Computed values

Mn2Ga5 (P4/mbm) | r2SCAN meta-GGA | V/N 14.8 Å³/atom [experiment: volume = 15.19 Å³/atom (293 K, diffraction)]
Au(100) (Fm-3m) on CoCr2O4(100) (Fd-3m) | r2SCAN+rVV10 with HSE06 band edges (remark: this method failed a lab check: a barrier's change between two metals on one substrate) | Schottky barrier Φn 1.98 eV | Schottky barrier Φp 1.87 eV
Na2PdS2 (Cmc21, No. 36) | r2SCAN + SOC | spin splitting of the valence band 0.00 meV | spin splitting of the conduction band 1 meV
CsScMo2O8 (P-3m1, No. 164) | r2SCAN meta-GGA | average frequency weighted by the Cs partial VDOS 55 cm^-1 | average frequency weighted by the Sc partial VDOS 278 cm^-1 | average frequency weighted by the Mo partial VDOS 302 cm^-1 | average frequency weighted by the O partial VDOS 416 cm^-1
Mg3Se2S(001) (Cc, No. 9), 2 Mg termination above Se2S and, on the other side, Mg termination above Se2S | r2SCAN+rVV10 | γ_avg 1.01 J m-2 | isotropic part of the mean tensile surface stress 0.1 N/m
NaMgAs (P4/nmm, No. 129) | r2SCAN meta-GGA | EFG Vzz (Na) -0.30 ×10²¹ V/m² | (Vxx − Vyy)/Vzz at the Na site 0.00 | absolute value of the nuclear quadrupole coupling constant of sodium 0.752 MHz | position of the highest-frequency peak in the sodium NQR spectrum 0.376 MHz | EFG Vzz (Mg) 0.36 ×10²¹ V/m² | (Vxx − Vyy)/Vzz at the Mg site 0.00
Ba2PrSbO6 (R-3), holes | HSE06 hybrid DFT | Seebeck coefficient α for a doping density of 1e+18/cm³ at 600 K 840 μV K⁻¹ | Seebeck coefficient α for a doping density of 1e+19/cm³ at 600 K 642 μV K⁻¹ | Seebeck coefficient α for a doping density of 1e+20/cm³ at 600 K 444 μV K⁻¹ | Seebeck coefficient α for a doping density of 1e+21/cm³ at 600 K 246 μV K⁻¹
SrTaAsO6 (P312, No. 149) | r2SCAN meta-GGA | maximum longitudinal piezoelectric modulus e 0.22 C/m² | maximum longitudinal piezoelectric coefficient d33* 2.6 pC/N | maximum shear piezoelectric response d_shear 7.1 pC/N | magnitude of the piezoelectric charge constant under hydrostatic pressure 0.0 pC/N | effective g33 along the optimum direction 19.4 mV m/N | largest electromechanical coupling k_t² 0.1 %
K2AuP (Cmcm) | r2SCAN and r2SCAN+rVV10 | ε∞ 6.32 | ε0 − ε∞ 4.84 | n 2.51 | optical birefringence 0.801 | reflectance R (hν < Eg) 0.186 | high-frequency polarizability α∞ 16.6 Å³ per formula unit
vacancy-ordered double perovskite Rb2SnBr6 (Fm-3m), on the r2SCAN+rVV10 structure | G0W0 from r2SCAN, plus r2SCAN's shift by spin-orbit coupling | calculated direct band gap 3.42 eV
Ba(C2H2O4)(C2O4)·2H2O (C2/c, No. 15) | r2SCAN+rVV10 | G-modulus 18.6 GPa | Young's modulus of elasticity 47.2 GPa | Poisson's ratio ν 0.27 | mass per unit volume 2.79 g/cm^3 | B 33.2 GPa | universal anisotropy index A^U 0.72
AgMg2InSe4 (Pmn21, No. 31) | r2SCAN+rVV10 | E_form -0.97 eV per atom
ZnCoSnO4 (Imma, No. 74) | r2SCAN+U | stiffness matrix element C11 231 GPa | stiffness matrix element C12 94.0 GPa | stiffness matrix element C13 128 GPa | stiffness matrix element C22 315 GPa | stiffness matrix element C23 133 GPa | stiffness matrix element C33 224 GPa
InSe (I4/mmm) | r2SCAN meta-GGA | mass per unit volume 6.43 g/cm^3 [experiment: InSe (phase not stated): density = 5560 kg/m³, or 5.56 g/cm³]
VMo2Si3C6 (P3m1) | PET-MAD-S 1.6 (machine-learned potential) | V/N 11.3 Å³/atom
Be3Zn5S5Se3 (P3m1, No. 156) | DFT-LDA | V/N 18.0 Å³/atom
MgTiCu4Zn2 (P4/mmm, No. 123) | r2SCAN meta-GGA | ωp 4.42 eV | vF,rms 4.87 ×10⁵ m/s | ρ0λ product 13.8 ×10⁻¹⁶ Ω m² | smallest intraband plasma frequency 4.17 eV | maximum Drude plasma frequency 4.53 eV | ρ0λ along the best axis 13.4 ×10⁻¹⁶ Ω m²
RbTl(SO4)2 (R32, No. 155) | r2SCAN meta-GGA | no 1.708 | refractive index for light polarized along the c axis 1.684
CaMgB14 (Imma, No. 74), self-trapped electron polaron | r2SCAN meta-GGA (remark: no self-trapped carrier was found) | E_trap 0.00 eV
Ag4Zn2InGa (Cmmm, No. 65), +1.5% strain applied along the [001] axis | PBEsol+D3(BJ) | electronic density of states near the Fermi level (within about 0.2 eV) 0.255 states/eV per atom | E_strained − E_unstrained 0.657 meV atom⁻¹ | uniaxial stress (+ tensile, − compressive) 0.913 GPa
Ta2TiSi3C6 (P3m1, No. 156) | DFT-LDA | electronic density of states near the Fermi level (within about 0.4 eV) 0.316 states/eV per atom
SrCuO (Cmcm, No. 63) | r2SCAN meta-GGA | E_form -1.87 eV per atom
Pd7Sb (Fm-3m, No. 225) | r2SCAN+SOC | E_form -0.23 eV per atom
Na2CrH2F8 (C2/m, No. 12) | r2SCAN + SOC | spin-only magnetisation 0.17 T
CsH3P2O7·H2O (P-1, No. 2) | r2SCAN meta-GGA | B/G 2.08 | vl 3.45 km s⁻¹ | sound velocity vT (shear mode) 1.87 km s⁻¹ | average sound velocity 2.08 km s⁻¹ | θ_Debye 269 K | κ_min 0.75 W/(m K)
Cd2Mg3S3Se2 (Imm2), +1.6% biaxial strain in the (010) plane, other dimensions held | PET-MAD-S 1.6+D3(BJ) (machine-learned potential) | E_strained − E_unstrained 4.943 meV atom⁻¹ | average in-plane stress (σxx + σyy)/2 (tensile > 0) 1.936 GPa
ThCr2Si2-type PrNi2As2 | r2SCAN meta-GGA | imaginary dielectric function ε2 (interband only) at 3 eV 9.9 | imaginary dielectric function ε2 (interband only) at 5 eV 9.7
K2Na2ThSe4 (C2/m, No. 12) | r2SCAN+rVV10 | electron effective mass along the b axis 0.52 m_e | electron mass parallel to the a-axis 1.4 m_e
Ta4FeAs (P4/mcc, No. 124) | r2SCAN meta-GGA | average spin moment ms per Fe site including the moments it induces 0.16 μB
La2Ru3PtGe4 (P-4m2, No. 115) | r2SCAN meta-GGA | ρ × λ (worst axis) 27.6 ×10⁻¹⁶ Ω m²
Ba2Cu2Cd2S5 (C2/m, No. 12), +2% strain applied along the [001] axis | r2SCAN meta-GGA | softest optical mode frequency at q = 0 (negative if unstable) 39.71 cm^-1 | average electronic part of the relative permittivity 6.158 | orientationally averaged refractive index in the long-wavelength limit 2.482
SrBiSe2F (P4/nmm, No. 129), freestanding sheet, 2-layer slab | HSE06+D3 | calculated Eg^dir 0.737 eV